r2SCAN gives YSc$_{2}$IO$_{8}$ in Cmmm, orthorhombic an electron band mass of 0.81 m_e. HSE06, on the structure from r2SCAN, of the electrons alone, at long wavelengths gives gadolinium tantalate in P2/c, monoclinic a birefringence of 0.098 and a RI of 2.041. r2SCAN gives Sc$_{7}$Ir$_{2}$Te$_{2}$ in Imm2, orthorhombic an avg. Bader charge (Sc) of 1.41 e, an avg. Bader charge (Ir) of -3.29 e and an avg. Bader charge (Te) of -1.63 e. r2SCAN+rVV10 predicts that HgIn2Te2Se2 in P1 has a convex hull distance ΔE$_{hull}$ of 10 meV/atom, a cohesion energy of 2.82 eV atom⁻¹, a density ρ of 6.28 g/cm3 and a spin-orbit-corrected formation energy per atom of -0.471 eV atom⁻¹. r2SCAN+rVV10 predicts that the Ba$_{3}$MgNb$_{2}$O$_{9}$(0001) [P$\bar{3}$m1]/ZnGa$_{2}$O$_{4}$(111) [Fd$\bar{3}$m] interface has an ideal work of separation of 2.96 J m-2, a minimum atom–atom distance between film and substrate of 1.93 Å and an interface dipole potential step ΔV of -1.64 eV. PBEsol+DMFT at 600 K with a fixed double counting, paramagnetic gives Y$_{2}$Ni$_{2}$Ga$_{7}$Ge in Amm2, orthorhombic (double counting: fixed, bands: pbesol, kelvin: 600) a gap in the paramagnetic DMFT spectral function of 0.0 eV, a DMFT mass enhancement of 1.05, a Sommerfeld parameter γ per f.u. in dynamical mean-field theory (DMFT) of 8.3 mJ/(mol K²), a largest long-lived local moment along one axis in paramagnetic DMFT of 0.02 Bohr magnetons and a largest instantaneous local magnetic moment along one axis from DMFT of 0.99 Bohr magnetons. r2SCAN+rVV10 gives Ga3S4 in Cc a cell volume per atom of 22.0 A^3/atom. r2SCAN gives Pd$_{6}$SnBi in P4/mmm, tetragonal a Bi 6s orbital occupancy per atom of 1.7, a barycentre of the filled part of the Bi 6s band referenced to the Fermi energy of -11.52 eV, a Bi 6p orbital occupancy per atom of 2.9 and a barycentre of the filled part of the Bi 6p band referenced to the Fermi energy of -4.76 eV. a fit to the RPA's screening (on r2SCAN's bands) gives cesium nitrate in R3m, rhombohedral an inverse screening length of 1.36 Å⁻¹. r2SCAN+rVV10 predicts that Pd3S in Cmcm has a density ρ of 9.41 g/cm3, an E$_{hull}$ (compound itself excluded from the hull) of 1 meV/atom, a cohesion energy of 4.36 eV atom⁻¹ and an electronic density of states at the Fermi level N(E$_{F}$) of 0.25 per eV per atom. In the lab, Pd3S (orthorhombic high-temperature phase, Ama2) shows a density of 9.57 g/cm³ (quenched, X-ray). MS2 predicts that wurtzite beryllia has a stiffness matrix element C33 of 500 GPa, a stiffness matrix element C44 of 146 GPa and a stiffness matrix element C66 of 168 GPa. Measurements on it find a C33 of 494 GPa (bromellite), a C44 of 147.7 GPa (bromellite, single crystal) and a C66 of 167 GPa (from X-ray data). r2SCAN gives half-Heusler TiIrAs (under biaxial strain of +1% in the (001) plane) a strain energy E$_{s}$ of 2.257 meV/atom and an average in-plane stress (σ$_{xx}$ + σ$_{yy}$)/2 (tensile > 0) of 2.256 GPa. BEEF-vdW predicts that ordered HfAl$_{2.5}$Ga$_{0.5}$ in C222, orthorhombic has a spectral reflectance at 589 nm of 56.13 %, a n(589 nm) of 5.308, an absorption index k at 589 nm of 2.934, a n(193 nm) of 0.837 and an absorption index k at 193 nm of 2.783. r2SCAN+rVV10 gives antiperovskite Sr3SnO in Pm-3m a colour parameter L* of 65, an a* (CIELAB colour) of 0.00, a CIE b* of -4 and a metric chroma C*$_{ab}$ of 4. r2SCAN predicts that Nb$_{2}$VFe$_{3}$ in R$\bar{3}$m, rhombohedral has a PDOS(E$_{F}$) of niobium 4d orbitals per eV per atom of Nb of 0.67, a PDOS(E$_{F}$) of vanadium 3d orbitals per eV per atom of V of 0.60 and a PDOS(E$_{F}$) of iron 3d orbitals per eV per atom of Fe of 0.44. r2SCAN gives AgZn$_{4}$Ga$_{4}$ in I4/mmm, tetragonal a minimum silver–gallium bond distance d$_{min}$ of 2.79 Å and a minimum zinc–gallium bond distance d$_{min}$ of 2.80 Å. WC predicts that alpha′-Ag$_{3}$In in Pm$\bar{3}$m, cubic (-0.5% strain applied along the [111] axis) (remark: doubtful: the k-mesh, or the interpolation on it, may be too coarse; without LO-TO splitting) has a top zone-centre optical mode of 166 1/cm. r2SCAN+rVV10 with HSE06 band edges gives Al at an interstitial site (Al$_{\mathrm{i}}$) in 2H-molybdenum disulphide (remark: further charges may be stable) a ZPL (e⁻ capture at q = +2) of 1.02 eV, a structural relaxation energy after a defect of charge +2 captures an electron of 0.03 eV, an emission peak energy for radiative electron capture in charge state +2 of 0.99 eV and a 300 K emission peak width (FWHM) for capture of a CBM electron by the +2 charge state of 0.09 eV. HSE06 + spin-orbit coupling predicts that holes in the valence band of Sr$_{2}$Sc$_{2}$O$_{5}$ in P4/mmm, tetragonal has an absolute Seebeck coefficient S(T = 600 K) at doping level N = 1e+18 cm⁻³ of 650 μV K⁻¹, an absolute Seebeck coefficient S(T = 600 K) at doping level N = 1e+19 cm⁻³ of 452 μV K⁻¹, an absolute Seebeck coefficient S(T = 600 K) at doping level N = 1e+20 cm⁻³ of 256 μV K⁻¹ and an absolute Seebeck coefficient S(T = 600 K) at doping level N = 1e+21 cm⁻³ of 99 μV K⁻¹. r2SCAN gives tetragonal cadmium diphosphide a wavenumber ν̃ of the most intense IR line of 180 1/cm, an integrated molar absorption coefficient of the strongest IR band of 79.5 km/mol, a total IR intensity of 311 km/mol and a frequency of the highest polar LO mode of 468 1/cm. r2SCAN gives MgCu$_{4}$Zn$_{8}$ in I4/m, tetragonal an absolute value of the nuclear quadrupole coupling constant of copper of 5.78 MHz and a highest nuclear quadrupole resonance frequency of copper of 3.12 MHz. rVV10 predicts that orthorhombic calcium zirconium oxide has a G$_{iso}$ of 86.9 GPa, an isotropic Young's modulus of 219 GPa, a ν$_{iso}$ of 0.262, a stiffness matrix element C11 of 291 GPa, a stiffness matrix element C12 of 86.8 GPa and a stiffness matrix element C13 of 110 GPa. Experiment gives it a Young's modulus of 180 GPa (ceramic). r2SCAN+rVV10 predicts that K$_{3}$Ag$_{3}$P$_{2}$ in R$\bar{3}$m, rhombohedral has a ΔE$_{f}$ of -0.39 eV atom⁻¹. r2SCAN gives PdNbO$_{4}$ in Pnna, orthorhombic a magnetic moment of 0.00 μ_B/atom. r2SCAN predicts that the 193Ir Mössbauer spectrum of BaIrCuAl$_{5}$ in Imm2, orthorhombic has an iridium isomer shift referenced to metallic iridium of 1.02 mm/s. r2SCAN+U predicts that vanadium dioxide in Pbca, orthorhombic (at a temperature of 600 K) (remark: These force constants put the top of the spectrum at 813 cm⁻¹, where frozen waves give 856, so the fit is doubtful) has a cutoff frequency for 50% of the phonon heat transport in 100 nm grains of 123 1/cm and a cutoff frequency for 90% of the phonon heat transport in 100 nm grains of 301 1/cm. r2SCAN gives σ-Ta$_{2}$Al a density ρ of 12.69 g/cm3, an E$_{hull}$ (compound itself excluded from the hull) of -40 meV/atom, a cohesion energy of 6.80 eV atom⁻¹ and an electronic density of states at the Fermi level N(E$_{F}$) of 0.52 per eV per atom. Experimentally, Ta2Al (P42/mnm) has a density of 12.774 g/cm³ (X-ray). r2SCAN+rVV10 gives monoclinic Cu2UBr6 in C2/c, No. 15 a convex hull distance ΔE$_{hull}$ of 0.0 meV/atom, a cohesion energy of 3.63 eV atom⁻¹, a density ρ of 5.35 g/cm3 and a spin-orbit-corrected formation energy per atom of -1.049 eV atom⁻¹. r2SCAN predicts that Ca4Zn2Ni3Ru in Cm has a density of states N(E) averaged over approximately E$_{F}$ ± 0.4 eV of 0.587 states/eV per atom, a maximum zone-centre phonon frequency ω$_{max}$ of the modelled cell of 227.2 1/cm and a mixing energy relative to Ca$_{2}$ZnNi$_{2}$ and Ca$_{2}$ZnRu$_{2}$ in the Immm structure of 19.25 meV/atom. r2SCAN+rVV10 gives TlUS$_{3}$ in Pm$\bar{3}$m, cubic a ΔE$_{f}$ of -1.20 eV atom⁻¹. r2SCAN gives PbCdO$_{3}$ in Pnma, orthorhombic an O 2p orbital occupancy per atom of 5.0 and a band center ε_2p − E$_{VBM}$ of occupied O states of -1.68 eV. r2SCAN predicts that Nb$_{4}$WGe$_{3}$ in I4/mcm, tetragonal has an ε$_{1}$ at 633 nm of 3.8 and an imaginary dielectric function ε$_{2}$(633 nm) of 26.